First-principles data

NaCl-type CsF / PET-OMAD-S (machine-learned potential) / V/N 26 Å³ per atom; vs lab value: volume 27.11 Å³/atom (diffraction)
MgCu2-type ScAl$_2$ / GGA-PBEsol / V/N 18 Å³ per atom
Sr-Mg-Bi compound SrMg$_2$Bi$_2$ in P$\bar{3}$m1 / GGA-PBE / V/N 33 Å³ per atom
europium selenide EuSe$_2$ in P4/nmm / r²SCAN / V/N 25 Å³ per atom
Ti$_2$HfC$_2$N in I4mm / DFT-LDA / V/N 10 Å³ per atom
cesium iron oxide CsFeO$_2$ in P4$_1$2$_1$2 / r²SCAN / V/N 19 Å³ per atom
rock salt TlCl / GGA-PBE / V/N 35 Å³ per atom; vs lab value: TlCl (Pm-3m): volume 29.68 Å³/atom (diffraction)
potassium mercury indium oxide KHgInO$_3$ in P$\bar{1}$ / r²SCAN / V/N 16 Å³ per atom